Calculated properties

orthorhombic KPd2 (space group #63) by r²SCAN → mass per unit volume 6.10 g/cm³, energy relative to competing phases -64 meV/atom, E_coh 3.08 eV/atom, N(EF) 0.43 per eV per atom
triclinic Cu2ZnTi2Ta2O12 (space group #1) by r2SCAN+U with the gap of HSE06, with independent particles → film extinction coefficient at 193 nm 1.07, n_film(193 nm) 2.50
tetragonal ZrTi2ZnC (space group #123) by r²SCAN → net spin moment 0.00 Bohr magnetons per atom
film of PtCoO2(0001) on Lu2WO6(001) by r2SCAN+rVV10 with HSE06 band edges (remark: this method failed a lab check: a barrier's change between two metals on one substrate) → Schottky barrier Φn 1.44 eV, Schottky barrier Φp 3.30 eV
Pd2PtBi2 (space group R-3m) by r²SCAN → palladium 4d occupation number per atom 9.4, palladium 4d band centre (filled states only, Fermi level at zero) -2.81 eV, platinum 5d occupation number per atom 9.1, platinum 5d band centre (filled states only, Fermi level at zero) -3.19 eV, bismuth 6s occupation number per atom 1.8, bismuth 6s band centre (filled states only, Fermi level at zero) -11.08 eV
cubic Li9Zn7N8 (space group #216), neutral nitrogen vacancy by r²SCAN → change in net spin moment caused by a single vacancy 0.00 μ_B
trigonal Mg3Te2I2 (space group #164) by HSE → theoretical Eg^dir 3.29 eV, theoretical Eg^SOC 2.13 eV
orthorhombic RbH2SeI (space group #51) by PBEsol+SOC → electron effective mass 0.36 m0
monoclinic InGaAl4P2As4 (space group #8) by GGA-PBEsol → mean atomic volume 22.7 Å^3/atom
cubic K2SiF6 (space group #225), mobile holes (h⁺) by r2SCAN with spin–orbit coupling (remark: The holes are so heavy that they may hop rather than move in bands, which the calculation assumes) → (S²σ/τ)_max at T = 300 K 18 ×10¹⁰ W/(m K² s), (S²σ/τ)_max at T = 600 K 15 ×10¹⁰ W/(m K² s), (S²σ/τ)_max at T = 900 K 12 ×10¹⁰ W/(m K² s)
Sc3AsTe2 (space group R-3m) by linear response in LDA → max. Stoner factor 0.50
cubic CuV4S8 (space group #216) by r2SCAN with spin–orbit coupling → orbital moment of Cu for a-axis magnetisation 0.014 μ_B, orbital moment of V for a-axis magnetisation -0.020 μ_B
triclinic Ag9BS6 (space group #1), neutral silver vacancy (site 9 of 9), 32-atom cell, from the pure elements by PET-OMat-S+D3(BJ) (machine-learned potential) → formation enthalpy 0.14 eV
Na2Ba6Si4O15 (space group P21/c) by r2SCAN shifted to the HSE06 gap → nc(589 nm) 1.75, index of refraction for 589 nm light polarized perpendicular to the bc-plane 1.77, refractive index n along [010] at λ = 589 nm 1.77
Na4Mg2Zn2Sb3As (space group Fmm2) by HSE → mass per unit volume 3.706 g/cm³, mean distance to the closest neighbouring atom 2.701 Å, length of lattice vector a 9.199 Å, lattice constant b 10.12 Å, c-axis lattice parameter 13.70 Å, average distance between As and its 8 nearest neighbours 2.986 Å
monoclinic SrGeN2O8 (space group #12) by vdW-DF3-opt1 → theoretical direct gap Eg,dir 2.631 eV
BaRh5As3 (space group Cmcm) by r²SCAN → mass per unit volume 9.09 g/cm³, energy relative to competing phases 14 meV/atom, E_coh 4.89 eV/atom, N(EF) 0.45 per eV per atom
rhombohedral Mo3Cr3Ge2 (space group #155) by r²SCAN → mean atomic volume 13.5 Å^3/atom
monoclinic KSnFI2 (space group #11), +1.5% biaxial strain in the (001) plane by r2SCAN+D3(BJ) → strain energy 1.264 meV/atom, mean in-plane normal stress in the tension-positive convention 0.412 GPa
orthorhombic Bi3CuO6 (space group #36) by r²SCAN → dNN(Cu–O) 1.86 Å, dNN(Bi–O) 2.16 Å
tetragonal ordered Cd0.5Zn0.5GeAs2 (space group #82) by HSE → theoretical Eg 0.71 eV
monoclinic Sr2V3O9 (space group #9) by r2SCAN+U → theoretical band gap of the nonpolar reference structure 1.01 eV
rhombohedral BaCr6S8 (space group #148) by r²SCAN → net spin moment 0.00 Bohr magnetons per atom
ZrTaCr (space group Imma) by r²SCAN → elastic constant C11 182 GPa, elastic constant C12 85.0 GPa, elastic constant C13 90.2 GPa, elastic constant C22 214 GPa, elastic constant C23 109 GPa, elastic constant C33 150 GPa
MgHfAu2 (space group Fm-3m) by DFT-LDA → mean atomic volume 17.5 Å^3/atom
tetragonal Cs2KAg2F7 (space group #139) by r²SCAN → optical reflectivity R at 450 nm 0.0 %, optical reflectivity R at 550 nm 20 %, optical reflectivity R at 633 nm 45 %, optical reflectivity R at 650 nm 52 %
trigonal Hg3HfTe2F6 (space group #164) by r2SCAN+rVV10 → convex hull distance ΔE_hull 30 meV/atom, E_coh 3.80 eV/atom, mass per unit volume 7.47 g/cm³, ΔEf with SOC -2.195 eV/atom
monoclinic SrMn3(P2O7)2 (space group #14) by r2SCAN+U → convex hull distance ΔE_hull 0.0 meV/atom, mass per unit volume 3.69 g/cm³
rhombohedral La2IrTe (space group #160) by r2SCAN+rVV10 (remark: metallic, and in good metals electrons carry most of the heat) → ratio of bulk modulus to shear modulus 2.67, longitudinal sound velocity 3.53 km/s, shear-wave speed cs 1.77 km/s, average speed of sound 1.98 km/s, Debye temp. 190 K, minimum lattice thermal conductivity κ_min 0.41 W/(m·K)
hexagonal Sc8Te (space group #189) by r²SCAN → mean linear expansion coefficient α at 1000 K 12.4 ppm/K
tetragonal Bi2OS2 (space group #129), at 4 GPa by HSE06+D3 → length of lattice vector a 3.888 Å, c-axis lattice parameter 13.51 Å, mass per unit volume 8.096 g/cm³, mean distance to the closest neighbouring atom 2.463 Å, minimum first-shell distance around S 2.466 Å, d_max from S to its first coordination shell 2.765 Å; vs experiment: Bi2OS2 (P4/nmm) at ambient pressure: a = 3.961, c = 13.808 Å (powder XRD)
monoclinic BiZnO2I (space group #11) by r2SCAN+rVV10 → mean atomic volume 21.0 Å^3/atom